## BaYMn4P4 in P4/mmm
DFT-PBEsol results
volume: 15.9 Å³/atom

## Zn3As2 in P4_2/nmc
r2SCAN+rVV10 results
volume: 19.8 Å³/atom
experiment: Zn3As2 (Pn-3m): volume 19.61 Å³/atom (diffraction)

## AgTa2F12 in P-1
r2SCAN+rVV10 results
volume: 13.9 Å³/atom
experiment: volume 14.84 Å³/atom (diffraction)

## La2SbO2 in I4/mmm
DFT-r2SCAN results
volume: 23.1 Å³/atom

## CO2-I
DFT (LDA) results
volume: 12.1 Å³/atom
experiment: volume 14.82 Å³/atom (150 K, diffraction)

## V3SiC in Pnma
DFT-r2SCAN results
volume: 11.4 Å³/atom

## PbYF5 in C2/c
DFT-r2SCAN results
volume: 14.0 Å³/atom

## C12H12N2Te2 in P-1
r2SCAN+D3(BJ) results
volume: 11.3 Å³/atom
experiment: volume 11.63 Å³/atom (93 K, diffraction)

## Ba8Bi4O17 in Cm
r2SCAN+rVV10 results
volume: 17.7 Å³/atom

## Ti4V3SbO18 in P1
DFT-r2SCAN results
volume: 10.6 Å³/atom

## Pt4Cu in I4/mmm
DFT-r2SCAN results
volume: 14.6 Å³/atom

## HfTaMoRh in F-43m
DFT-r2SCAN results
volume: 16.8 Å³/atom